Compound  Space group  System  observed  Method  Remark  Result
UB4  P4/mbm  -  formation enthalpy = -0.509 eV/atom (298 K)  SCAN  -  formation energy -0.4 eV/atom
Au2Sb3  P6_3/mmc  (10-12)-oriented surface  -  r2SCAN+D4  -  surface energy 0.5 J/m2
Cs3PbHg2F9  P-3m1  -  -  r2SCAN meta-GGA  -  energy above hull 0.0 meV/atom; cohesive energy 3.29 eV/atom; density 6.43 g/cm³; formation energy with spin-orbit coupling -2.341 eV/atom
GdV(PO4)2  C2  calculated at 600 K  -  r2SCAN+U  -  lattice thermal conductivity (a) 1.7 W/(m K); lattice thermal conductivity (b) 2.3 W/(m K); lattice thermal conductivity (c) 1.9 W/(m K)
TlTaWO6  Ima2  -  -  r2SCAN meta-GGA  without LO-TO splitting  highest zone-center phonon frequency 978 cm-1
BaPtCu4  P-6m2  -  -  DFT (PBEsol)  -  lowest optical phonon at the zone centre (negative if imaginary) 67.64 cm⁻¹; resistivity from phonons at 300 K (in the basal plane) 22.33 μΩ cm; resistivity from phonons at 300 K (along c) 13.55 μΩ cm; electron-phonon coupling constant λ 0.210; electrons' mean free path at 300 K 12.71 nm
Mg2AgIn  Pmm2  -  -  r2SCAN meta-GGA  -  field gradient Vzz (Ag) -0.65 ×10²¹ V/m²; field gradient's asymmetry (Ag) 0.08; field gradient Vzz (In) 5.73 ×10²¹ V/m²; field gradient's asymmetry (In) 0.23; quadrupole coupling size (In) 107 MHz; highest NQR line (In) 17.8 MHz
ordered K0.5Na0.5SrBr3  R3  -  -  r2SCAN meta-GGA  -  formation energy -2.3 eV/atom
Y5Sn3  P6_3/mcm  -  volume = 28.03 Å³/atom (diffraction)  vdW-DF2  -  volume 30 Å³/atom
Mn4RuAl5  P4/m  (121)-oriented surface  -  r2SCAN meta-GGA  -  surface energy 1.7 J/m2
BaVSi2O7  I4/m  (101) surface, ending in O over O and V, from the bulk band edges  -  r2SCAN+U  -  surface ionization energy 6.6 eV
Ba2Pt2Sb  C2/c  -  -  r2SCAN+rVV10  -  electrons per atom (filled shells, Ba 5p) 6.0; band centre from the Fermi level (filled shells, Ba 5p) -13.63 eV; electrons per atom (filled shells, Pt 5d) 9.3; band centre from the Fermi level (filled shells, Pt 5d) -2.90 eV; electrons per atom (filled shells, Sb 5s) 1.8; band centre from the Fermi level (filled shells, Sb 5s) -9.52 eV
Li5Br4Cl  P3m1  -  -  HSE06 hybrid DFT  -  computed band gap 6.1 eV
Rh2AlSi  Cmcm  -  -  r2SCAN meta-GGA  -  shear modulus 75.1 GPa; Young's modulus 201 GPa; Poisson ratio 0.34; density 8.06 g/cm³; hydrostatic bulk modulus 204 GPa; universal anisotropy index 0.95
ZnFe2Mo2O10  P3m1  -  -  r2SCAN+U  -  shear modulus 30 GPa; Young's modulus 82 GPa
CsKFe2VO5(PO4)  C2/m  -  -  r2SCAN+U  -  largest atomic moment 3.96 μB; magnetisation 0.00 T; lead of parallel spins over the best other order -29.6 meV per magnetic atom
LaPd2Ga2  P4/nmm  -  -  r2SCAN meta-GGA  -  mean Bader charge (La) 1.61 e; mean Bader charge (Pd) -0.95 e; mean Bader charge (Ga) 0.15 e
Zr6Ru5Zn  Immm  -  -  r2SCAN meta-GGA  -  field gradient Vzz (Zn) -0.47 ×10²¹ V/m²; field gradient's asymmetry (Zn) 0.22; quadrupole coupling size (Zn) 1.37 MHz; highest NQR line (Zn) 0.408 MHz
Pb3MgSeTe3  Amm2  -  -  r2SCAN meta-GGA  -  lowest optical phonon at the zone centre (negative if imaginary) 27.92 cm⁻¹
TaIr2B4  Immm  -  -  DFT (PBEsol)  -  lowest optical phonon at the zone centre (negative if imaginary) 73.17 cm⁻¹
ScAl7N8  Cm  C on N's site, site 4b at 0.03 0.26 0.18  -  HSE06 hybrid DFT  -  emission width at 300 K (electron capture at charge 0) 0.60 eV
CaMg6Zn6  Immm  -  -  r2SCAN meta-GGA  -  permittivity at 633 nm (ε1) -26; permittivity at 633 nm (ε2) 21
C15 CaPt2  Fd-3m  (111)-oriented surface, Ca termination above 3 Pt  -  r2SCAN meta-GGA  -  work function 2.0 eV
Pd2Cu4Au3  C2/m  -  -  r2SCAN meta-GGA  -  absorption of a small sphere in water (400 to 700 nm) 23 μm²/μm³; absorption of a small sphere in water (700 to 1350 nm) 5.2 μm²/μm³